We ran DFT-r2SCAN on Nb2Ru3Sn2 (R3m, #160) and found that its average electronic contribution to the dielectric constant is 28.25.
We ran DFT-r2SCAN on CdAs2 (I4122) and found that its average electronic contribution to the dielectric constant is 12.50, its average static dielectric constant is 17.7, its mean polar phonon frequency is 14 meV and its average phonon energy ⟨ħω⟩ is 18 meV. In experiments on CdAs2 (I4122), the electronic permittivity is 10 (high-frequency reflectivity) and the static permittivity is 17 (in the basal plane, 295 K, far-infrared reflectivity).